compound, symmetry, case, method, remark, result, experimental value
P63/mmc Nb2AlC(0001) on Pnma BeAl2O4(100), -, -, r2SCAN+rVV10 with HSE06 band edges, this method failed a lab check: a barrier's change between two metals on one substrate, electron barrier 4.40 eV; hole barrier 4.01 eV, -
Mg2GaSbN4, Pmn21, Si_Sb center, r2SCAN with HSE06 band edges, further charges may be stable, zero phonon line (electron capture at charge 0) 1.49 eV; relaxation energy (electron capture at charge 0) 0.54 eV; mean phonon energy (electron capture at charge 0) 68 meV; lower bound on the Huang Rhys factor (electron capture at charge 0) 8.0; classical barrier to nonradiative capture (electron capture at charge 0) 0.42 eV; emission peak if radiative (electron capture at charge 0) 0.95 eV, -
Ba4Sn3MoO12, I4/mmm, -, r2SCAN+U, -, hole mass (in the ab plane) 12 m_e; hole mass (along c) 3.7 m_e, -
K4Pu3ZrO12, Im-3m, -, DFT (r2SCAN), -, volume 15.0 Å³/atom, -
Nd2Pt2O7, Fd-3m, "(331) surface, ending in O over 2 Pt (out of NdPt3), O and O", DFT (r2SCAN), -, work function 5.48 eV, -
Th3SeS2, P-3m1, -, DFT (r2SCAN), -, bulk modulus 116 GPa, -
ScAl2N3, Pmn21, -, DFT (r2SCAN), -, computed least direct gap 1.41 eV, -
GeSb2O5, Cmc21, -, r2SCAN+rVV10, -, volume 13.9 Å³/atom, -
LaPt2B2C, I4/mmm, -, DFT (r2SCAN), -, lattice constant a 3.883 Å; lattice constant c 10.75 Å; density 11.53 g/cm³; mean distance to the nearest neighbour 1.961 Å; shortest distance between two atoms 1.484 Å, a = 3.868 Å
InBO2, R3c, -, TASK, -, computed excess of the least direct gap over the band gap in TASK 0.39 eV, -
Ti4N, Cmmm, -, "r2SCAN+DMFT at 600 K with a fixed double counting, paramagnetic", -, "paramagnet's gap by DMFT 0.0 eV; mass enhancement by DMFT 1.17; electronic heat capacity coefficient γ by DMFT, per formula unit 6.5 mJ/(mol K²); largest instantaneous local moment along one axis by DMFT 1.59 μB; paramagnet's largest lasting local moment along one axis by DMFT 0.11 μB", -
VWC, P31m, -, hybrid DFT (HSE06), -, formation energy -0.40 eV/atom, -
Li2InAlTe4, Pc, -, r2SCAN+rVV10, -, computed band gap 2.07 eV, -
Cd4Te3S, Pmm2, -, HSE06+SOC, -, undoped conductivity over relaxation time (600 K) 4e-05 ×10¹⁸ per Ω m s; undoped conductivity over relaxation time (900 K) 0.0032 ×10¹⁸ per Ω m s, -
CsK2OsBr8, P2/m, -, r2SCAN+rVV10, -, "electrons per atom (filled shells, Cs 5p) 6.0; band centre from the Fermi level (filled shells, Cs 5p) -7.74 eV; electrons per atom (filled shells, K 3p) 6.0; band centre from the Fermi level (filled shells, K 3p) -13.08 eV; electrons per atom (filled shells, Os 5d) 6.3; band centre from the Fermi level (filled shells, Os 5d) -3.30 eV", -
hexagonal diamond Si, -, "Ag_Si center, 1-in-48 replacement", DFT (r2SCAN), "doubtful: the moment doesn't fit the electron count, so bands are partly filled on this k-mesh", net spin moment of the cell 1.498 μB; largest spin moment on one atom 0.120 μB, -
NiCo2FeSe6, R3, -, r2SCAN+SOC, -, "orbital moments (spins along c, Fe) 0.072 μB; orbital moments (spins along a, Ni) 0.028 μB; orbital moments (spins along a, Fe) 0.059 μB", -
2H-MoSe2, -, -, r2SCAN+rVV10, -, "rms displacement at 298 K (Mo, c) 0.067 Å; rms displacement at 298 K (Mo, perpendicular to c) 0.067 Å; rms displacement at 298 K (Se, c) 0.071 Å; rms displacement at 298 K (Se, perpendicular to c) 0.076 Å", -
Zr2NiPdAg2In2, P-4m2, -, DFT (r2SCAN), -, "electrons per atom (filled shells, Ag 4d) 9.7; band centre from the Fermi level (filled shells, Ag 4d) -5.64 eV; electrons per atom (filled shells, In 5s) 1.2; band centre from the Fermi level (filled shells, In 5s) -6.47 eV; electrons per atom (filled shells, In 5p) 2.7; band centre from the Fermi level (filled shells, In 5p) -2.91 eV", -
BiCrO4, Fddd, -, r2SCAN+U, -, field gradient Vzz (Bi) -2.33 ×10²¹ V/m²; field gradient's asymmetry (Bi) 0.20; quadrupole coupling size (Bi) 23.7 MHz; highest NQR line (Bi) 3.94 MHz; field gradient Vzz (Cr) 9.19 ×10²¹ V/m²; field gradient's asymmetry (Cr) 0.57, -
Ni3CuGe2, Imma, -, DFT (r2SCAN), -, unscreened plasma energy of free electrons 4.79 eV; least unscreened plasma energy over polarisations 4.46 eV; lowest plasmon 19.09 eV; plasmonic quality −ε1/ε2 at 633 nm 0.15; sunlight absorbed by an opaque piece 40 %; daylight through a 10 nm film 30 %, -
Mg2Cd8S6TeSe3, Pm, at 4 GPa, HSEsol, -, computed band gap 1.71 eV, -
CuNiAlF6, P-31c, -, r2SCAN+U, -, shear modulus 12.0 GPa; Young's modulus 34.1 GPa; Poisson ratio 0.42; density 4.26 g/cm³; hydrostatic bulk modulus 62.7 GPa; universal anisotropy index 6.9, -
Y3MgAu2, P4/mmm, -, DFT (r2SCAN), -, states at the Fermi level per eV per atom of its element (Y 4d) 0.88; states at the Fermi level per eV per atom of its element (Au 5d) 0.083, -
KRuAsO6, P312, -, DFT (r2SCAN), -, nearest neighbours (As–O) 1.85 Å; nearest neighbours (Ru–O) 1.90 Å; nearest neighbours (K–O) 2.80 Å, -
CaMgIn4, Immm, -, DFT (r2SCAN), -, permittivity at 633 nm (ε1) -13; permittivity at 633 nm (ε2) 35, -
Np3S5, Pnma, -, DFT (r2SCAN), -, computed least direct gap 0.33 eV; computed band gap with spin-orbit coupling 0.20 eV, -
MgInF5, C2/c, -, hybrid DFT (HSE06), -, electronic permittivity 2.05; refractive index 1.43; birefringence 0.015; reflectance below the gap 0.032; electronic polarisability 5.68 Å³ per formula unit, -
VGe3O8, Immm, -, DFT (PBEsol), -, volume 9.5 Å³/atom, -
a-Ge0.5Se0.5, -, -, r2SCAN+rVV10, a learned potential made the glass, electronic dielectric constant 12.0; static dielectric constant 21.4, -
ScRhIn4Ga, P4/mmm, -, DFT (r2SCAN), -, states at the Fermi level per eV per atom of its element (Sc 3d) 0.61; states at the Fermi level per eV per atom of its element (Rh 4d) 0.35; states at the Fermi level per eV per atom of its element (In 5s) 0.053; states at the Fermi level per eV per atom of its element (In 5p) 0.20; states at the Fermi level per eV per atom of its element (Ga 4s) 0.045; states at the Fermi level per eV per atom of its element (Ga 4p) 0.21, -
cubic Ca2Sn, -, -, hybrid DFT (HSE06), -, computed least direct gap 1.20 eV, "Ca2Sn (PbCl2 type, Pnma): band gap = 0.9 eV"